DFT results

crystal & symmetry & system & functional & volume [Å³ per atom] & experiment \\
\hline
hcp Re & P63/mmc & biaxial ε∥ = +2.4%, (0001) plane & DFT (PBEsol) & 15.0 & unstrained Re (P63/mmc): volume 14.71 Å³/atom (diffraction) \\
NaNi2FeO6 & P1 & - & r2SCAN meta-GGA & 11.8 & - \\
ZnAl2Se4 & I-4 & - & rev-vdW-DF2 & 24.3 & volume 23.58 Å³/atom (diffraction) \\
zinc-blende CdTe & F-43m & at 4 GPa & DFT (PBE) & 33.6 & CdTe (F-43m) at ambient pressure: volume 34.01 Å³/atom (diffraction) \\
rock-salt ScAs & Fm-3m & - & r²SCAN+rVV10 & 20.3 & volume 20.39 Å³/atom (diffraction) \\
LuOCl & Pmmn & - & HSE06+D3 & 20.2 & - \\
zinc-blende AlAs & F-43m & - & GFN1-xTB (tight binding) & 21.7 & volume 22.67 Å³/atom (diffraction) \\
NbP & I41md & at a pressure of 6 GPa & DFT-LDA & 14.9 & - \\
B6NP2As3 & P3m1 & - & GFN1-xTB (tight binding) & 11.6 & - \\
KWSbO6 & P-1 & - & r2SCAN meta-GGA & 13.7 & - \\
YFe2Ge2 & I4/mmm & - & DFT (PBE) & 16.3 & - \\
InGa2AlP4 & P-42m & - & DFT (PBEsol) & 21.4 & - \\